Calculated properties

r2SCAN+U predicts that Mn2(SO4)(OH)2 in C2/c has a frequency of the highest phonon mode of 3683 cm^-1, a frequency of the highest longitudinal optical (LO) mode at the Γ point of 3683 cm^-1, an average phonon wavenumber of 660 cm^-1, a Debye temperature from the mean phonon frequency of 1267 K, a widest gap in the phonon density of states of 2461 cm^-1 and a vibrational zero-point energy of 122.8 meV/atom.
r²SCAN predicts that rhombohedral Li3Sc3ZrSe8 in R-3m has a frequency of the highest phonon mode of 325 cm^-1, a frequency of the highest longitudinal optical (LO) mode at the Γ point of 325 cm^-1, an average phonon wavenumber of 162 cm^-1, a Debye temperature from the mean phonon frequency of 310 K, a widest gap in the phonon density of states of 0 cm^-1 and a vibrational zero-point energy of 30.1 meV/atom.
r²SCAN predicts that BaRhV2O8 in P-3 (remark: has imaginary modes; may be too low, without LO-TO splitting) has a frequency of the highest phonon mode of 937 cm^-1.
r²SCAN gives rhombohedral SrZnCr2O8 in R-3 a frequency of the highest phonon mode of 993 cm^-1, a frequency of the highest longitudinal optical (LO) mode at the Γ point of 991 cm^-1, an average phonon wavenumber of 391 cm^-1, a Debye temperature from the mean phonon frequency of 750 K, a widest gap in the phonon density of states of 430 cm^-1 and a vibrational zero-point energy of 72.7 meV/atom.
r²SCAN predicts that SrCaSi in Pnma has a frequency of the highest phonon mode of 277 cm^-1, a frequency of the highest longitudinal optical (LO) mode at the Γ point of 277 cm^-1, an average phonon wavenumber of 152 cm^-1, a Debye temperature from the mean phonon frequency of 292 K, a widest gap in the phonon density of states of 0 cm^-1 and a vibrational zero-point energy of 28.3 meV/atom.
r²SCAN gives monoclinic Li4(OH)3Br in P21/m a frequency of the highest phonon mode of 3783 cm^-1, a frequency of the highest longitudinal optical (LO) mode at the Γ point of 3783 cm^-1, an average phonon wavenumber of 703 cm^-1, a Debye temperature from the mean phonon frequency of 1349 K, a widest gap in the phonon density of states of 2938 cm^-1 and a vibrational zero-point energy of 130.7 meV/atom.
r2SCAN+rVV10 gives monoclinic SrCuInSe3 in P21/m a frequency of the highest phonon mode of 216 cm^-1, a frequency of the highest longitudinal optical (LO) mode at the Γ point of 216 cm^-1, an average phonon wavenumber of 124 cm^-1, a Debye temperature from the mean phonon frequency of 237 K, a widest gap in the phonon density of states of 0 cm^-1 and a vibrational zero-point energy of 23.0 meV/atom.
r²SCAN gives triclinic BaAgPdF6 in P1 a frequency of the highest phonon mode of 560 cm^-1, a frequency of the highest longitudinal optical (LO) mode at the Γ point of 559 cm^-1, an average phonon wavenumber of 215 cm^-1, a Debye temperature from the mean phonon frequency of 413 K, a widest gap in the phonon density of states of 89 cm^-1 and a vibrational zero-point energy of 40.0 meV/atom.
r2SCAN+U gives NiPtF6 in R-3 a frequency of the highest phonon mode of 645 cm^-1, a frequency of the highest longitudinal optical (LO) mode at the Γ point of 639 cm^-1, an average phonon wavenumber of 314 cm^-1, a Debye temperature from the mean phonon frequency of 602 K, a widest gap in the phonon density of states of 168 cm^-1 and a vibrational zero-point energy of 58.4 meV/atom.
r²SCAN gives rhombohedral BaGdO2 in R-3m (remark: may be too low, without LO-TO splitting) a frequency of the highest phonon mode of 398 cm^-1.
r²SCAN predicts that tetragonal RbYS4 in P4/nbm has a frequency of the highest phonon mode of 486 cm^-1, an average phonon wavenumber of 196 cm^-1, a Debye temperature from the mean phonon frequency of 375 K, a widest gap in the phonon density of states of 194 cm^-1, a vibrational zero-point energy of 36.4 meV/atom and a constant-volume specific heat capacity at 298 K of 0.451 kJ/(kg K).
r2SCAN+rVV10 predicts that rhombohedral Bi2S3 in R-3m has a frequency of the highest phonon mode of 270 cm^-1, an average phonon wavenumber of 149 cm^-1, a Debye temperature from the mean phonon frequency of 286 K, a widest gap in the phonon density of states of 0 cm^-1, a vibrational zero-point energy of 27.7 meV/atom and a constant-volume specific heat capacity at 298 K of 0.230 kJ/(kg K).
r²SCAN predicts that orthorhombic WCo3 in Pmmn has a frequency of the highest phonon mode of 311 cm^-1, an average phonon wavenumber of 200 cm^-1, a Debye temperature from the mean phonon frequency of 383 K, a widest gap in the phonon density of states of 9 cm^-1, a vibrational zero-point energy of 37.1 meV/atom and a constant-volume specific heat capacity at 298 K of 0.255 kJ/(kg K).
r2SCAN+U predicts that rhombohedral BaNi(SeO4)2 in R-3 has a frequency of the highest phonon mode of 913 cm^-1, a frequency of the highest longitudinal optical (LO) mode at the Γ point of 904 cm^-1, an average phonon wavenumber of 381 cm^-1, a Debye temperature from the mean phonon frequency of 730 K, a widest gap in the phonon density of states of 338 cm^-1 and a vibrational zero-point energy of 70.8 meV/atom.
r²SCAN gives orthorhombic Ba4Nb14O23 in Cmmm (remark: has imaginary modes; may be too low, without LO-TO splitting) a frequency of the highest phonon mode of 701 cm^-1.
r2SCAN+U predicts that monoclinic AlWO4 in P21/c has a frequency of the highest phonon mode of 887 cm^-1, an average phonon wavenumber of 427 cm^-1, a Debye temperature from the mean phonon frequency of 818 K, a widest gap in the phonon density of states of 44 cm^-1, a vibrational zero-point energy of 79.3 meV/atom and a constant-volume specific heat capacity at 298 K of 0.381 kJ/(kg K).
r²SCAN gives paulmooreite (Pb2As2O5) a frequency of the highest phonon mode of 762 cm^-1, a frequency of the highest longitudinal optical (LO) mode at the Γ point of 762 cm^-1, an average phonon wavenumber of 285 cm^-1, a Debye temperature from the mean phonon frequency of 547 K, a widest gap in the phonon density of states of 45 cm^-1 and a vibrational zero-point energy of 53.0 meV/atom.
r²SCAN predicts that tetragonal Zn3BeS4 in I-42m has a frequency of the highest phonon mode of 551 cm^-1, a frequency of the highest longitudinal optical (LO) mode at the Γ point of 551 cm^-1, an average phonon wavenumber of 258 cm^-1, a Debye temperature from the mean phonon frequency of 495 K, a widest gap in the phonon density of states of 138 cm^-1 and a vibrational zero-point energy of 48.0 meV/atom.
r²SCAN gives tetragonal LaCo2B2 in I4/mmm a frequency of the highest phonon mode of 641 cm^-1, an average phonon wavenumber of 336 cm^-1, a Debye temperature from the mean phonon frequency of 644 K, a widest gap in the phonon density of states of 110 cm^-1, a vibrational zero-point energy of 62.4 meV/atom and a constant-volume specific heat capacity at 298 K of 0.350 kJ/(kg K).
r2SCAN+rVV10 gives Sr2MgSbAs in Cmc21 a frequency of the highest phonon mode of 280 cm^-1, a frequency of the highest longitudinal optical (LO) mode at the Γ point of 280 cm^-1, an average phonon wavenumber of 135 cm^-1, a Debye temperature from the mean phonon frequency of 260 K, a widest gap in the phonon density of states of 18 cm^-1 and a vibrational zero-point energy of 25.2 meV/atom.
r2SCAN+rVV10 predicts that orthorhombic SnSe in Pnma has a frequency of the highest phonon mode of 193 cm^-1, an average phonon wavenumber of 107 cm^-1, a Debye temperature from the mean phonon frequency of 206 K, a widest gap in the phonon density of states of 18 cm^-1, a vibrational zero-point energy of 19.9 meV/atom and a constant-volume specific heat capacity at 298 K of 0.246 kJ/(kg K). When it is measured, the Debye temperature is 188 K (orthorhombic distorted rock salt, 300 K).
r2SCAN+rVV10 predicts that tetragonal Cu2CdGeTe4 in I-42m (remark: may be too low, without LO-TO splitting) has a frequency of the highest phonon mode of 232 cm^-1.
r²SCAN predicts that tetragonal Ba2Sc2O5 in P4/mmm has a frequency of the highest phonon mode of 800 cm^-1, a frequency of the highest longitudinal optical (LO) mode at the Γ point of 800 cm^-1, an average phonon wavenumber of 282 cm^-1, a Debye temperature from the mean phonon frequency of 540 K, a widest gap in the phonon density of states of 78 cm^-1 and a vibrational zero-point energy of 52.4 meV/atom.
r2SCAN+rVV10 gives monoclinic LiTlHPO3 in C2 a frequency of the highest phonon mode of 2354 cm^-1, a frequency of the highest longitudinal optical (LO) mode at the Γ point of 2354 cm^-1, an average phonon wavenumber of 549 cm^-1, a Debye temperature from the mean phonon frequency of 1052 K, a widest gap in the phonon density of states of 1193 cm^-1 and a vibrational zero-point energy of 102.0 meV/atom.
r2SCAN+U predicts that CrVO3 in R-3 has a frequency of the highest phonon mode of 688 cm^-1, a frequency of the highest longitudinal optical (LO) mode at the Γ point of 671 cm^-1, an average phonon wavenumber of 405 cm^-1, a Debye temperature from the mean phonon frequency of 777 K, a widest gap in the phonon density of states of 23 cm^-1 and a vibrational zero-point energy of 75.3 meV/atom.
r²SCAN gives orthorhombic Cd2OSe in Cmc21 (remark: may be too low, without LO-TO splitting) a frequency of the highest phonon mode of 489 cm^-1.
r²SCAN gives cubic Ag2O (remark: may be too low, without LO-TO splitting) a frequency of the highest phonon mode of 550 cm^-1.
r²SCAN predicts that rhombohedral Si5O(PO4)6 in R-3 has a frequency of the highest phonon mode of 1337 cm^-1, an average phonon wavenumber of 586 cm^-1, a Debye temperature from the mean phonon frequency of 1125 K, a widest gap in the phonon density of states of 204 cm^-1, a vibrational zero-point energy of 109.1 meV/atom and a constant-volume specific heat capacity at 298 K of 0.709 kJ/(kg K).
r²SCAN gives rhombohedral YAg3S3 in R-3 a frequency of the highest phonon mode of 310 cm^-1, an average phonon wavenumber of 140 cm^-1, a Debye temperature from the mean phonon frequency of 269 K, a widest gap in the phonon density of states of 36 cm^-1, a vibrational zero-point energy of 26.1 meV/atom and a constant-volume specific heat capacity at 298 K of 0.326 kJ/(kg K).
r²SCAN predicts that Fe2Ni in Cmcm has a frequency of the highest phonon mode of 321 cm^-1, an average phonon wavenumber of 209 cm^-1, a Debye temperature from the mean phonon frequency of 401 K, a widest gap in the phonon density of states of 0 cm^-1, a vibrational zero-point energy of 38.8 meV/atom and a constant-volume specific heat capacity at 298 K of 0.401 kJ/(kg K). Experiment gives Fe2Ni (alloy, Fm-3m) a Debye temperature of 372.7 K (from elastic constants, from ultrasonic elastic constants at 298 K).
r²SCAN gives β-LiRhO2 a frequency of the highest phonon mode of 621 cm^-1, a frequency of the highest longitudinal optical (LO) mode at the Γ point of 621 cm^-1, an average phonon wavenumber of 353 cm^-1, a Debye temperature from the mean phonon frequency of 677 K, a widest gap in the phonon density of states of 11 cm^-1 and a vibrational zero-point energy of 65.7 meV/atom.
r²SCAN predicts that orthorhombic Bi3IrO7 in Cmcm (remark: has imaginary modes; may be too low, without LO-TO splitting) has a frequency of the highest phonon mode of 677 cm^-1.